{"formula": "Im-3m V(100) on I41md NbAs(001)", "xc": "r²SCAN+rVV10", "minimum interfacial distance [Å]": 2.47}
{"formula": "Ca3CdON2", "sg": "P4/mmm", "xc": "r²SCAN shifted to the HSE06 gap", "refractive index in the long-wavelength limit": 2.40, "ion-clamped dielectric constant": 5.75, "real refractive index (589 nm)": 2.70, "double refraction at long wavelengths": 0.507, "double refraction for 589 nm light": 0.734, "photon energy at which the direct absorption coefficient reaches 1 μm⁻¹ [eV]": 2.23}
{"formula": "tetragonal Bi2Pt2Sr", "sg": "P4/nmm, No. 129", "xc": "r²SCAN+rVV10", "number of electrons in occupied 5d states per Pt atom": 9.2, "occupied Pt 5d band centre relative to E_F [eV]": -3.18, "number of electrons in occupied 6s states per Bi atom": 1.8, "occupied Bi 6s band centre relative to E_F [eV]": -11.36, "number of electrons in occupied 6p states per Bi atom": 3.5, "occupied Bi 6p band centre relative to E_F [eV]": -3.61}
{"formula": "orthorhombic Al6Rh5Ru", "sg": "Immm, No. 71", "xc": "r2SCAN", "remark": "metallic, and in good metals electrons carry most of the heat", "B/G ratio": 1.70, "P-wave velocity V_P [km s⁻¹]": 6.89, "S-wave velocity V_S [km s⁻¹]": 3.96, "average elastic wave velocity v_m [km s⁻¹]": 4.40, "θ_D [K]": 554, "minimum lattice thermal conductivity [W/(m K)]": 1.5}
{"formula": "tetragonal InCuSiS4", "sg": "I-4, No. 82", "xc": "r2SCAN", "α_e": 0.585, "electron polaron binding energy E_p [meV]": 19, "conduction-band polaron mass [mₑ]": 0.32, "Fröhlich polaron coupling constant for holes": 1.35, "hole polaron stabilization energy [meV]": 45}
{"formula": "ZrC(100)/ML ZrSe2", "xc": "r²SCAN+rVV10", "unrelaxed interfacial cleavage energy [J/m^2]": 0.797, "interface distance d [Å]": 2.953, "contact work function [eV]": 4.044, "vacuum level with the sheet relative to that without it [eV]": 0.995}
{"formula": "RhP3O9", "sg": "P-1", "xc": "r²SCAN shifted to the HSE06 gap", "photon energy at which the direct absorption coefficient reaches 1 μm⁻¹ [eV]": 4.18, "calculated onset energy in excess of the band gap E_g [eV]": 0.07, "photon energy at which the direct absorption coefficient reaches 10 μm⁻¹ [eV]": 4.56, "optical absorption coefficient for vertical transitions at a wavelength of 589 nm [per μm]": 0.00, "ideal solar conversion efficiency of a 0.5 micron thick PV cell without phonon-assisted absorption [%]": 0.0}
{"formula": "Cu5Zn2Al2", "sg": "C2/m", "xc": "r2SCAN", "second-order elastic constant C44 [GPa]": 113, "second-order elastic constant C55 [GPa]": 68.1, "second-order elastic constant C66 [GPa]": 114, "second-order elastic constant C15 [GPa]": -10.6, "second-order elastic constant C25 [GPa]": 5.9, "second-order elastic constant C35 [GPa]": 2.4}
{"formula": "tetragonal Zr2SrKO6", "sg": "P4/mmm, No. 123", "xc": "PBEsol", "electronic density of states near the Fermi level (within about 0.2 eV) [states/eV per atom]": 0.571}
{"formula": "C16H13NO7Zn", "sg": "P-1", "xc": "r²SCAN+rVV10 shifted to the HSE06 gap", "principal index of refraction at λ = 589 nm with vibration direction 26° from c": 1.55, "principal refractive index at 589 nm (8° from b)": 1.99, "refractive index at 589 nm in a direction 42° from the a axis": 2.09}
{"formula": "Na3B7O12", "sg": "P-1", "xc": "r2SCAN", "volume [Å3/atom]": 11, "expt.": "volume 10.55 Å³/atom (diffraction)"}
{"formula": "monoclinic BiYO4", "sg": "C2/c, No. 15", "xc": "PBEsol", "formation energy per atom [eV per atom]": -2.1}
{"formula": "orthorhombic Ba3ScCO3F7", "sg": "Cmcm, No. 63", "xc": "r²SCAN shifted to the HSE06 gap", "refractive index in the long-wavelength limit": 1.58, "ion-clamped dielectric constant": 2.49, "real refractive index (589 nm)": 1.59, "double refraction at long wavelengths": 0.075, "double refraction for 589 nm light": 0.079, "V_d": 78}
{"formula": "triclinic V5Ti", "sg": "P-1, No. 2", "xc": "r2SCAN", "magnetic moment per atom [μB per atom]": 0.0}
{"formula": "NbS2/ML WS2", "xc": "r²SCAN+rVV10 with HSE06 band edges", "remark": "this method failed a lab check: a barrier's change between two contacts, against spectra", "Schottky barrier height for electrons [eV]": 1.972, "Schottky barrier height for holes [eV]": 0.095}
{"formula": "rhombohedral Ga2Co5Y2", "sg": "R-3m, No. 166", "xc": "r²SCAN + SOC", "magnetization due to electron spin [T]": 0.23}
{"formula": "Fe3V(PO4)4", "sg": "Pm", "xc": "r²SCAN+U", "a-axis hole mass m_h,a [mₑ]": 7.8, "b-axis hole mass m_h,b [mₑ]": 18}
{"formula": "orthorhombic Ga5Au3Ba2", "sg": "Ibam, No. 72", "xc": "r2SCAN", "formation energy per atom [eV per atom]": -0.6}
{"formula": "La2BiCuSe5", "sg": "Cmc21", "xc": "r²SCAN+rVV10", "energy above the hull (EAH) [meV atom⁻¹]": 13, "cohesive energy (E_coh) [eV per atom]": 4.63, "mass density [g/cm3]": 6.93, "ΔH_f (incl. SOC) [eV per atom]": -1.421}
{"formula": "trigonal V4Ti3Nb2", "sg": "P-3m1, No. 164", "case": "+2% biaxial strain in the (0001) plane", "xc": "HISS", "calculated energy gap [eV]": 0.0}
{"formula": "trigonal Ca2AsP", "sg": "P3m1, No. 156", "xc": "HSE06", "calculated smallest valence-to-conduction band separation at the same k-point [eV]": 1.64, "calculated electronic band gap E_g with SOC included [eV]": 0.47}
{"formula": "cubic Cs3SO4F", "sg": "P-43m, No. 215", "xc": "HSE06", "calculated direct band gap [eV]": 6.164, "VRH shear modulus G [GPa]": 11.39, "Hill-averaged Young's modulus [GPa]": 29.59, "elastic stiffness c11 [GPa]": 39.14, "elastic stiffness c12 [GPa]": 17.25, "elastic stiffness c44 [GPa]": 11.70}
{"formula": "tetragonal IrYSi3", "sg": "I4mm, No. 107", "xc": "r2SCAN", "bulk modulus B [GPa]": 139}
{"formula": "cubic SiN2", "sg": "Pa-3, No. 205", "xc": "r2SCAN", "high-frequency edge of the phonon DOS [cm-1]": 1019, "average phonon wavenumber [cm-1]": 669, "Debye temperature θ_D from the average phonon frequency [K]": 1283, "maximum phonon gap [cm-1]": 79, "phonon zero-point energy E_ZP [meV atom⁻¹]": 124.4, "gravimetric heat capacity at constant volume (298 K) [J g⁻¹ K⁻¹]": 0.622}
{"formula": "chalcopyrite ZnGeN2", "case": "free holes", "xc": "HSE06 + SOC", "peak relaxation-time-normalized power factor at 300 K with S at least 100 μV K⁻¹ in absolute value [×10¹⁰ W/(m K² s)]": 19}
{"formula": "monoclinic C6H4N2O10Zn", "sg": "C2/c, No. 15", "xc": "r²SCAN + SOC", "VB spin splitting [meV]": 0.00, "linear-in-k valence-band spin-splitting parameter [eV Å]": 0.00, "conduction-band spin splitting [meV]": 0.00, "CB spin-splitting coefficient α [eV Å]": 0.00}
{"formula": "Sr3(BO3)P", "sg": "P63/mmc", "xc": "r2SCAN", "formation energy per atom [eV per atom]": -2.6}
{"formula": "beta-NaFeO2-type SnMgN2", "xc": "r2SCAN", "root mean square displacement (RMSD) of nitrogen atoms along a single axis at 0 K [pm]": 5.2, "root mean square displacement (RMSD) of nitrogen atoms along a single axis at 300 K [pm]": 7.1, "root mean square displacement (RMSD) of magnesium atoms along a single axis at 0 K [pm]": 5.0, "root mean square displacement (RMSD) of magnesium atoms along a single axis at 300 K [pm]": 7.3, "root mean square displacement (RMSD) of tin atoms along a single axis at 0 K [pm]": 3.2, "root mean square displacement (RMSD) of tin atoms along a single axis at 300 K [pm]": 6.2}
{"formula": "tetragonal CdBaAsF", "sg": "P4/nmm, No. 129", "case": "+1.5% uniaxial strain along [001], other dimensions held", "xc": "r2SCAN", "calculated direct band gap [eV]": 1.363}
{"formula": "tetragonal ZnLa2BaSe5", "sg": "I4/mcm, No. 140", "xc": "PET-MAD-S 1.6 (machine-learned potential)", "volume [Å3/atom]": 27}
{"formula": "hexagonal In3Dy4TlSe8", "sg": "P-6m2, No. 187", "xc": "r²SCAN+rVV10", "bulk modulus B [GPa]": 44}
{"formula": "orthorhombic ZnAg2GeS4", "sg": "Pmn21, No. 31", "case": "neutral v_Zn, Zn-rich", "xc": "r2SCAN", "unrelaxed formation energy E_f [eV]": 3.54, "change in net magnetic moment [μB]": 0.0}